Simulation summary

rock-salt LaS (No. 225), at 1.5 GPa / PBEsol / V/N 24.1 Å³ per atom; vs measured: LaS (Fm-3m) at ambient pressure: volume = 24.24 Å³/atom (diffraction)
intermetallic Pd3Pb (No. 221) / EAM (force field) / V/N 18.2 Å³ per atom; vs measured: volume = 16.16 Å³/atom (diffraction)
L21 ZrNi2In / PET-OMAD-S (machine-learned potential) / V/N 15.1 Å³ per atom
InGaSe2 (C2/m), sheet, 2 layers / PBE+D3(BJ) / energy of cleavage 0.45 J/m^2
BaB2O3F2 (No. 155) / PBE / density 4.15 g/cm³ / decomposition energy (negative if stable) 116 meV per atom / cohesive energy 6.10 eV per atom
barium manganese oxide Ba2MnO3 (No. 20) / r2SCANh / computed band gap 3.00 eV
calcium thorium hydride CaThH4 (No. 123) / PBEsol / ρ(300 K) 15.8 μΩ cm
ScOBr (P4/nmm) / r2SCAN+D4 / net spin moment 0.00 μB/atom
cadmium mercury selenide CdHgSe2 (No. 156), +1% biaxial strain in the (0001) plane / Stillinger-Weber (force field) / strain-induced change in total energy 1.688 meV per atom / ⟨σ_∥⟩ (tension positive) 0.966 GPa
Sn2SSe (P4/mmm), -1.6% uniaxial strain along [100] / SevenNet-0 (machine-learned potential) / softest optical mode frequency at q = 0 (negative if unstable) -120.8 cm-1
thallium copper mercury iodide TlCuHgI4 (No. 82) / HSE06 / V/N 41.3 Å³ per atom
tin silicide SnSi3 (No. 156), -0.8% biaxial strain in the (0001) plane / PBEsol / V/N 22.9 Å³ per atom
potassium manganese iron oxide KMnFeO4 (No. 11) / r2SCAN+U (remark: the magnetic order is undecided) / maximum atomic magnetic moment μ_max 3.95 Bohr magnetons / volume magnetization μ_0M 0.25 T / energetic preference for ferromagnetism over the lowest-lying alternative ordering -32 meV per magnetic atom
Cd2Zn2S3Se (No. 8) / PBEsol / hole conductivity effective mass (directional harmonic mean) 0.342 m_0
Sr2FeSbO6 (No. 87) / r2SCAN / computed lowest direct bandgap 1.59 eV
magnesite (MgCO3) (No. 167) / PBEsol / density 3.016 g/cm³ / average nearest-neighbor distance 1.454 Å / unit-cell edge length a 4.648 Å / length of lattice vector c 14.88 Å / avg. distance from Mg to its 6 NNs 2.098 Å; vs measured: density = 3 g/cm³ (magnesite, specific gravity), a = 4.635, c = 15.023 Å (diffraction)